First-principles data

* SbBO4 [I41/amd], at 300 K: r2SCAN ω at 50% κ_ph accumulation (100 nm grains) 134 cm^-1, ω at 90% κ_ph accumulation (100 nm grains) 341 cm^-1
* Sc2Ni2In intermetallic [Cmmm]: r2SCAN Sc 3d electron count per atom (filled states) 1.9, scandium 3d band centre (filled states only, Fermi level at zero) -2.12 eV, Ni 3d electron count per atom (filled states) 8.9, nickel 3d band centre (filled states only, Fermi level at zero) -2.07 eV, In 5s electron count per atom (filled states) 1.2, indium 5s band centre (filled states only, Fermi level at zero) -5.83 eV
* Tl2PbHfS4 [C2/c]: r2SCAN+rVV10 shifted to the HSE06 gap refractive index n (λ → ∞) 2.99, ε_∞ 8.97, RI at 589 nm 3.40, birefringence in the long-wavelength limit 0.069, double refraction for 589 nm light 0.101, direct absorption onset at α = 1 μm⁻¹ 2.41 eV
* S4I2O15 [P1], conduction electrons: HSE06 with spin–orbit coupling highest power factor normalised by the relaxation time at 300 K 22 ×10¹⁰ W/(m K² s), highest power factor normalised by the relaxation time at 600 K 29 ×10¹⁰ W/(m K² s), highest power factor normalised by the relaxation time at 900 K 33 ×10¹⁰ W/(m K² s)
* Zr2CuAl3 intermetallic [R-3m]: r2SCAN Zr 4d electron count per atom (filled states) 3.2, zirconium 4d band centre (filled states only, Fermi level at zero) -1.67 eV, Cu 3d electron count per atom (filled states) 9.7, copper 3d band centre (filled states only, Fermi level at zero) -3.48 eV, Al 3p electron count per atom (filled states) 2.4, aluminum 3p band centre (filled states only, Fermi level at zero) -3.23 eV
* TiMo2In2C2 (titanium molybdenum indium carbide) [P63/mmc]: r2SCAN crystallographic density D_x 8.08 g/cm3, energy above the convex hull of competing phases 24 meV per atom, cohesion energy 5.50 eV/atom, density of states at the Fermi level 0.42 per eV per atom
* BiTaO4 [Pnna], O vacancy, site 8e at 0.14 0.7 0.01, in the growth that favours it most: r2SCAN with HSE06 band edges (remark: further charges may be stable) defect formation energy ΔH_D,q (q = +2, E_F = E_V) -4.00 eV, defect formation energy ΔH_D,q (q = +1, E_F = E_V) -0.10 eV, defect formation energy ΔH_D,q (q = 0, E_F = E_V) 3.37 eV, defect formation energy ΔH_D,q (q = -1, E_F = E_V) 6.89 eV, defect formation energy ΔH_D,q (q = -2, E_F = E_V) 10.07 eV
* Co5Al2In intermetallic [I4/mmm]: r2SCAN DOS within ~0.4 eV of E_F 0.470 states/eV per atom, spin polarisation of the electronic states near the Fermi level -16.98 %, maximum zone-centre vibrational frequency of the computational cell 349.3 cm^-1, max. atomic spin moment m_s 2.192 Bohr magnetons
* TiNi9Sn2 intermetallic [P4/mmm]: r2SCAN (remark: metallic, and in good metals electrons carry most of the heat) K/μ 2.17, longitudinal acoustic velocity 5.83 km s⁻¹, v_t 3.11 km s⁻¹, mean sound velocity v_m 3.47 km s⁻¹, θ_D 450 K, theoretical minimum κ_L 1.3 W/(m·K)
* TaPt2 intermetallic [Immm]: r2SCAN average volume per atom 15.8 Å³/atom [measured: TaPt2 (Cmcm): volume 15.90 Å³/atom (diffraction)]
* K2ZnSnTe4 (potassium zinc tin telluride) [I-42m], (301) facet: r2SCAN+rVV10 E_surf 0.41 J m⁻²
* Sr2Zn5Si (strontium zinc silicide) [Cmcm]: r2SCAN magnetic moment 0.04 μB per atom